- Cu2InBSe4 (I-4): DFT (PBEsol) linear CTE α_avg (300 K) 8.505 ppm/°C, overall Grueneisen parameter (T = 300 K) 1.063, isobaric heat capacity at 300 K 182.64 J/(mol K), entropy at 298.15 K 270.64 J/(mol K)
- magnesium oxide (MgO) (No. 225): DFT-LDA linear CTE α_avg (300 K) 9.883 ppm/°C, overall Grueneisen parameter (T = 300 K) 1.528, isobaric heat capacity at 300 K 37.00 J/(mol K), entropy at 298.15 K 26.34 J/(mol K); vs measured: linear thermal expansion coefficient 13.5 10⁻⁶/K (average), Grüneisen parameter 1.59 (298 K), heat capacity 37.4 J/(mol K), standard entropy 26.92 J/(mol K) (298 K, microcrystal)
- In2BiP (No. 115): r2SCAN meta-GGA linear CTE α_avg (300 K) 5.688 ppm/°C, overall Grueneisen parameter (T = 300 K) 0.662, isobaric heat capacity at 300 K 95.12 J/(mol K), entropy at 298.15 K 164.92 J/(mol K)
- fcc gold (Au): DFT (PBEsol) linear CTE α_avg (300 K) 14.67 ppm/°C, overall Grueneisen parameter (T = 300 K) 3.193, isobaric heat capacity at 300 K 25.74 J/(mol K), entropy at 298.15 K 48.15 J/(mol K); vs measured: linear thermal expansion coefficient 14 10⁻⁶/K (fcc, 298 K), Grüneisen parameter 2.91 (high-temperature harmonic limit, corrected to fixed volume, thermal expansion and bulk modulus), heat capacity 25.4 J/(mol K) (293 K), standard entropy 47.4 J/(mol K) (fcc, 298.15 K)
- distrontium germanide (Sr2Ge) (No. 225): DFT (PBEsol) linear CTE α_avg (300 K) 15.37 ppm/°C, overall Grueneisen parameter (T = 300 K) 1.227, isobaric heat capacity at 300 K 74.55 J/(mol K), entropy at 298.15 K 134.34 J/(mol K)
- calcium hydride (CaH2) (No. 225): r2SCAN meta-GGA linear CTE α_avg (300 K) 12.79 ppm/°C, overall Grueneisen parameter (T = 300 K) 1.111, isobaric heat capacity at 300 K 38.46 J/(mol K), entropy at 298.15 K 35.22 J/(mol K); vs measured: CaH2 (Pnma): heat capacity 41 J/(mol K) (single crystal, 298 K), standard entropy 41.4 J/(mol K) (298.15 K, assessed standard value)
- Ba3SrSi8 (No. 155): DFT (PBEsol) linear CTE α_avg (300 K) 11.17 ppm/°C, overall Grueneisen parameter (T = 300 K) 1.274, isobaric heat capacity at 300 K 277.0 J/(mol K), entropy at 298.15 K 385.2 J/(mol K)
- NbNi3 (Fmmm): r2SCAN meta-GGA linear CTE α_avg (300 K) 8.869 ppm/°C, overall Grueneisen parameter (T = 300 K) 1.889, isobaric heat capacity at 300 K 95.20 J/(mol K), entropy at 298.15 K 115.12 J/(mol K)
- SiGe3O8 (C2): PET-OMAD-S (machine-learned potential) linear CTE α_avg (300 K) 17.64 ppm/°C, overall Grueneisen parameter (T = 300 K) 0.477, isobaric heat capacity at 300 K 207.5 J/(mol K), entropy at 298.15 K 227.5 J/(mol K)
- Sn3C5 (No. 215): DFT (PBEsol) linear CTE α_avg (300 K) 5.468 ppm/°C, overall Grueneisen parameter (T = 300 K) 1.197, isobaric heat capacity at 300 K 142.80 J/(mol K), entropy at 298.15 K 140.64 J/(mol K)
- KLiSe (P4/nmm): PET-OMAD-S (machine-learned potential) linear CTE α_avg (300 K) 29.74 ppm/°C, overall Grueneisen parameter (T = 300 K) 1.358, isobaric heat capacity at 300 K 72.03 J/(mol K), entropy at 298.15 K 103.65 J/(mol K)
- zinc-blende aluminum arsenide (AlAs) (No. 216): DFT-LDA linear CTE α_avg (300 K) 3.761 ppm/°C, overall Grueneisen parameter (T = 300 K) 0.524, isobaric heat capacity at 300 K 44.04 J/(mol K), entropy at 298.15 K 54.68 J/(mol K); vs measured: linear thermal expansion coefficient 5.2 10⁻⁶/K (300 K), Grüneisen parameter 0.66 (high-temperature value, thermal expansion), heat capacity 46 J/(mol K) (single crystal), standard entropy 60.2 J/(mol K) (cubic, 298 K)